First-principles data

We ran r²SCAN+DMFT at 600 K with a fixed double counting, paramagnetic on PdCoFe2 (Fm-3m, cubic) (double counting: fixed, bands: r2scan, kelvin: 600) and found that its paramagnet's gap by DMFT is 0.0 eV, its paramagnet's largest lasting local moment along one axis by DMFT is 2.66 μB and its largest instantaneous local moment along one axis by DMFT is 2.84 μB.
When Nb2VO3 (P4/mmm) (double counting: following, bands: pbesol, kelvin: 600) is calculated with PBEsol+DMFT at 600 K, paramagnetic, the paramagnet's gap by DMFT is 0.0 eV, the lasting local moment by DMFT is 1.58 μB and the instantaneous local moment by DMFT is 2.19 μB.
We ran r²SCAN+DMFT at 600 K with a fixed double counting, paramagnetic on SrCo2Al9 (P6/mmm) and found that its paramagnet's gap by DMFT is 0.0 eV, its mass enhancement by DMFT is 1.06, its largest instantaneous local moment along one axis by DMFT is 1.24 μB and its paramagnet's largest lasting local moment along one axis by DMFT is 0.00 μB. Experiment gives it a band gap of 0 eV (a metal, no gap).
When Pt2Ca2Ge (C2/c, monoclinic) is calculated with r²SCAN+DMFT at 600 K with a fixed double counting, paramagnetic, the paramagnet's gap by DMFT is 0.0 eV, the mass enhancement by DMFT is 1.01, the electronic heat capacity coefficient γ by DMFT, per formula unit is 4.8 mJ/(mol K²), the largest instantaneous local moment along one axis by DMFT is 0.77 μB and the paramagnet's largest lasting local moment along one axis by DMFT is 0.00 μB.
We ran r²SCAN+DMFT at 600 K, paramagnetic on alpha-manganese dioxide (double counting: following, kelvin: 600) and found that its paramagnet's gap by DMFT is 2.1 eV, its paramagnet's largest lasting local moment along one axis by DMFT is 2.89 μB and its largest instantaneous local moment along one axis by DMFT is 3.09 μB. Experiment gives MnO2 (α, I4/m) a band gap of 1.3 eV.
We ran PBEsol+DMFT at 600 K with a fixed double counting, paramagnetic on ZrFe5Si3 (P63/m) (double counting: fixed, bands: pbesol, kelvin: 600) and found that its paramagnet's gap by DMFT is 0.0 eV, its paramagnet's largest lasting local moment along one axis by DMFT is 1.83 μB and its largest instantaneous local moment along one axis by DMFT is 2.34 μB.
When Al4Cu2Fe3Mg (P4/mmm, tetragonal) (double counting: fixed, bands: pbesol, kelvin: 600) is calculated with PBEsol+DMFT at 600 K with a fixed double counting, paramagnetic, the paramagnet's gap by DMFT is 0.0 eV, the mass enhancement by DMFT is 1.74, the electronic heat capacity coefficient γ by DMFT, per formula unit is 38.3 mJ/(mol K²), the paramagnet's largest lasting local moment along one axis by DMFT is 0.82 μB and the largest instantaneous local moment along one axis by DMFT is 1.82 μB.
When Co2AlSi2 (P3m1) (double counting: fixed, bands: r2scan, kelvin: 600) is calculated with r²SCAN+DMFT at 600 K with a fixed double counting, paramagnetic, the paramagnet's gap by DMFT is 0.0 eV, the mass enhancement by DMFT is 1.17, the electronic heat capacity coefficient γ by DMFT, per formula unit is 3.3 mJ/(mol K²), the paramagnet's largest lasting local moment along one axis by DMFT is 0.06 μB and the largest instantaneous local moment along one axis by DMFT is 1.26 μB.
We ran r²SCAN+DMFT at 600 K with a fixed double counting, paramagnetic on TiTaFe4Al2 (P4/mmm) (double counting: fixed, kelvin: 600) and found that its paramagnet's gap by DMFT is 0.0 eV, its mass enhancement by DMFT is 1.34, its electronic heat capacity coefficient γ by DMFT, per formula unit is 27.8 mJ/(mol K²), its paramagnet's largest lasting local moment along one axis by DMFT is 0.23 μB and its largest instantaneous local moment along one axis by DMFT is 1.60 μB.
When Ni3La4Ca2N6 (I4mm, tetragonal) is calculated with PBEsol+DMFT at 600 K with a fixed double counting, paramagnetic, the paramagnet's gap by DMFT is 0.0 eV, the mass enhancement by DMFT is 1.88, the electronic heat capacity coefficient γ by DMFT, per formula unit is 49.6 mJ/(mol K²), the largest instantaneous local moment along one axis by DMFT is 1.11 μB and the paramagnet's largest lasting local moment along one axis by DMFT is 0.43 μB.
We ran r²SCAN+DMFT at 600 K with a fixed double counting, paramagnetic on MnMoC (Fdd2, orthorhombic) (double counting: fixed, bands: r2scan, kelvin: 600) and found that its paramagnet's gap by DMFT is 0.0 eV, its paramagnet's largest lasting local moment along one axis by DMFT is 1.80 μB and its largest instantaneous local moment along one axis by DMFT is 2.62 μB.
When NbFe2C2 (P-1) (double counting: fixed, bands: r2scan, kelvin: 600) is calculated with r²SCAN+DMFT at 600 K with a fixed double counting, paramagnetic, the paramagnet's gap by DMFT is 0.0 eV, the paramagnet's largest lasting local moment along one axis by DMFT is 0.49 μB and the largest instantaneous local moment along one axis by DMFT is 1.81 μB.
When MoCrAl2Ge2 (C2) (j: 0.58, double counting: fixed, bands: pbesol, kelvin: 600) is calculated with PBEsol+DMFT at 600 K with J = 0.58 eV and a fixed double counting, paramagnetic, the paramagnet's gap by DMFT is 0.0 eV, the mass enhancement by DMFT is 1.73, the electronic heat capacity coefficient γ by DMFT, per formula unit is 26.1 mJ/(mol K²), the paramagnet's largest lasting local moment along one axis by DMFT is 1.04 μB and the largest instantaneous local moment along one axis by DMFT is 2.18 μB.
We ran r²SCAN+DMFT at 600 K with a fixed double counting, paramagnetic on Fe2Rh3Si (R-3m) and found that its paramagnet's gap by DMFT is 0.0 eV, its largest instantaneous local moment along one axis by DMFT is 2.86 μB and its paramagnet's largest lasting local moment along one axis by DMFT is 2.65 μB.
When Pt7Ni (Fm-3m, cubic) is calculated with r²SCAN+DMFT at 600 K with a fixed double counting, paramagnetic, the paramagnet's gap by DMFT is 0.0 eV and the mass enhancement by DMFT is 1.35.